First-principles data

GaBiSe2Te in P3m1
functional: r2SCAN+D3(BJ)
E_form: -0.36 eV per atom

Ba2MgCu3As4 in P-4m2, neutral As-on-Cu antisite (4-fold site), 30-atom cell, from the pure elements
functional: HSE
remark: doubtful: it includes the strain energy of another functional's geometry
E_f: 1.85 eV

kotulskite (PdTe) in P63/mmc
functional: r²SCAN
remark: metallic, and in good metals electrons carry most of the heat
electronic part of the thermal conductivity at 300 K derived from the electrical resistivity via the W–F law: 26 W m-1 K-1
bulk-to-shear modulus ratio: 5.49
longitudinal elastic wave velocity (v_l): 3.82 km s⁻¹
transverse speed of sound: 1.46 km s⁻¹
average sound velocity: 1.66 km s⁻¹
Debye temperature: 177 K
κ_min: 0.48 W m-1 K-1
lab value: Debye temperature 213 K (NiAs-type hexagonal, single crystal, calorimetric, low-temperature specific heat)

GaInZnTe4 in I-4, electron transport
functional: HSE06 + SOC
maximum power factor divided by relaxation time at 600 K with a Seebeck coefficient magnitude of at least 100 μV/K: 28 ×10¹⁰ W/(m K² s)

AlFe3O6 in Pna21
functional: r2SCAN+U
bulk modulus: 194 GPa

C8H12S2 in Cmce
functional: r2SCAN+rVV10 shifted to the HSE06 gap
refractive index extrapolated to infinite wavelength: 1.83
high-frequency relative permittivity: 3.35
RI at 589 nm: 1.87
static electronic birefringence: 0.260
Δn at 589 nm: 0.299
Abbe value: 30

bismuth disulfide in C2/c
functional: GGA-PBEsol
lowest optical phonon frequency at Γ (imaginary shown as negative): -59.85 cm⁻¹

Co3B7O13Br in F222
functional: r2SCAN+U
E_form: -2.30 eV per atom